MS2 predicts that SnSi3 [#115] (remark: doubtful: it includes the strain energy of another functional's geometry) has a ΔHf of 0.14 eV atom⁻¹.

r²SCAN+rVV10 gives CsAgAcBr5 [#15] a ΔHf of -1.72 eV atom⁻¹.

PBEsol predicts that FePt2Ag [#123] has a ΔHf of -0.12 eV atom⁻¹.

r²SCAN gives Nb2VGa [#131] a ΔHf of -0.20 eV atom⁻¹.

rVV10 predicts that Heusler Co2MnSi [Fm-3m] has a ΔHf of -0.38 eV atom⁻¹. When it is measured, the formation enthalpy is -169.6 kJ/mol (powder, 298 K, high-temperature direct synthesis calorimetry).

r²SCAN predicts that VW3C2 [#7] has a ΔHf of -0.19 eV atom⁻¹.

r²SCAN gives Al2TiO5 [#10] a ΔHf of -3.29 eV atom⁻¹. As measured, Al2TiO5 (Cmcm) has a formation enthalpy of -2625.5 kJ/mol (298 K).

r²SCAN predicts that GdYO2Cl2 [#99] has a ΔHf of -3.40 eV atom⁻¹.

r²SCAN gives RbSc(SeO3)2 [P63mc] a ΔHf of -1.89 eV atom⁻¹.

r²SCANh predicts that BaSr3Te2Se2 [#166] has a ΔHf of -2.23 eV atom⁻¹.

HSE06 gives NbMoO4 [P-421m] a ΔHf of -2.31 eV atom⁻¹.

PET-OMAD-S (machine-learned potential) predicts that NaCdTeI [R3m] has a ΔHf of -0.75 eV atom⁻¹.

r²SCAN+rVV10 predicts that CrTeS [#166] has a ΔHf of -0.60 eV atom⁻¹.

r²SCAN gives hexagonal FeSn a ΔHf of 0.07 eV atom⁻¹.

r²SCAN0 predicts that monoclinic GeP has a ΔHf of -0.03 eV atom⁻¹. When it is measured, the formation enthalpy is -21 kJ/mol (298.15 K).

r²SCAN+rVV10 predicts that MnIrO4 [#109] has a ΔHf of -1.51 eV atom⁻¹.